Simulation summary

Compound & Symmetry & Case & Functional & Remark & Result & measured \\
\hline
a-In14.5Sn14.5Ga8.2O62.9 & - & - & r²SCAN+rVV10 & a learned potential made the glass & average BEC of Ga 3.05 e; average BEC of In 3.33 e; average BEC of O -2.09 e; average BEC of Sn 4.05 e & - \\
gamma-TiAl & - & - & PBEsol & - & minimum optical phonon frequency ω_min at the Γ point (imaginary modes negative) 272.2 1/cm & - \\
Al7O3N5 & R3m & - & DD-RSH-CAM & - & computed band-gap energy 4.71 eV & - \\
Al3Cr–amorphous Al2O3 interface & - & - & r2SCAN & a learned potential made the glass; this method failed a lab check: effective work function on HfO₂ & effective work function 3.58 eV & - \\
monoclinic MgPd3P2 & C2/m & - & r2SCAN & - & Pd 4d electron count per atom (filled states) 9.2; EF-referenced center of mass of the occupied Pd 4d partial DOS -3.85 eV; P 3p electron count per atom (filled states) 3.8; EF-referenced center of mass of the occupied P 3p partial DOS -4.48 eV & - \\
orthorhombic Y3RuO7 & C222_1 & Y 3d, reference: yttrium, in space group 194 & r2SCAN & - & EB measured from E_VBM 155.12 eV; shift in binding energy -0.68 eV; initial-state core-level shift -2.80 eV; screening correction to the initial-state core-level shift 2.12 eV & - \\
triclinic CaEuMg4Cu4 & P-1 & - & HSE12s & - & magnetization M 0.73 Bohr magnetons per atom & - \\
orthorhombic Ba4FeRuO8 & Cmmm & - & HSE06 & - & ion-clamped dielectric constant 4.96; refractive index 2.23; optical birefringence 0.098; R (below Eg) 0.145; electronic polarizability volume 29.4 Å³ per formula unit & - \\
Co2B & Fddd & - & OFR2 & - & DOS within ~0.4 eV of EF 0.893 states/eV per atom; spin polarization near the Fermi level -46.48 %; maximum local spin moment 1.177 Bohr magnetons & Co2B (I4/mcm): ordered moment = 0.81 μB (single crystal, for Co, magnetometry) \\
monoclinic CuMgInTe3 & Cm & antisite indium on the magnesium sublattice, in the growth that favours it most & r²SCAN+rVV10 with HSE06 band edges & - & defect formation energy of the +1 charge state for EF at the valence band edge -0.58 eV; defect formation energy of the 0 charge state for EF at the valence band edge 0.82 eV; defect formation energy of the -1 charge state for EF at the valence band edge 2.50 eV & - \\
orthorhombic V5Ru6Zn & Cmmm & (010) facet, 6.3 Å film & r²SCAN+SOC & - & work function Φ 4.96 eV & - \\
FeScIn2O6 & R3 & - & r²SCAN+U & - & compression modulus 185 GPa & - \\
ZrTeO5 & C2/c & - & r2SCAN & - & EFG Vzz (Zr) -13.6 ×10²¹ V/m²; Zr-site field-gradient asymmetry parameter 0.16; Zr quadrupolar coupling magnitude 58.0 MHz; highest nuclear quadrupole resonance frequency of zirconium 17.3 MHz; EFG Vzz (Te) 20.9 ×10²¹ V/m²; Te-site field-gradient asymmetry parameter 0.53 & - \\
tetragonal KNaGa2Si2 & P4mm & - & PET-OMat-S (machine-learned potential) & - & minimum optical phonon frequency ω_min at the Γ point (imaginary modes negative) 66.70 1/cm & - \\
monoclinic Ga4TiO8 & C2/m & temperature: 300 & HSE06 & - & κL along c at 300 K (HSE06, phonon BTE) 7.38 W m⁻¹ K⁻¹ & - \\
hexagonal Ti5NbSn3 & P6_3/mcm & - & r2SCAN & - & dNN(Ti–Sn) 2.74 Å; dNN(Nb–Nb) 2.81 Å; dNN(Ti–Ti) 2.81 Å & - \\
orthorhombic BaCaPtSi3 & Fmmm & - & r2SCAN & - & volume 23.4 A^3/atom & - \\
Ti2FeIrCo2Al2 & P-4m2 & - & r2SCAN & doubtful & volume 12.8 A^3/atom & - \\
tetragonal SrPtN & P4_2/mmc & - & r2SCAN & - & volume 18.8 A^3/atom & - \\
orthorhombic BaAu2SiSe4 & I222 & - & HSE06 & - & ΔEf -0.86 eV per atom & - \\
tetragonal WPt5Cu2 & I4/mmm & - & r2SCAN & - & density of electronic states at εF 0.93 per eV per atom & - \\
monoclinic MgMn2O3 & C2/m & - & r2SCAN & - & maximum local spin moment 4.530 Bohr magnetons & - \\
low-temperature Ru2Ge3 & - & germanium-site boron, site 8d at 0.17 0.07 0.59, in the growth that favours it most & r²SCAN with HSE06 band edges & - & formation energy with the Fermi level at midgap 1.22 eV & - \\
tetragonal CrPd6In & P4/mmm & neutral antisite palladium on the indium sublattice, 32-atom cell, from the pure elements & HSE06 & doubtful: it includes the strain energy of another functional's geometry & defect formation energy 1.88 eV & - \\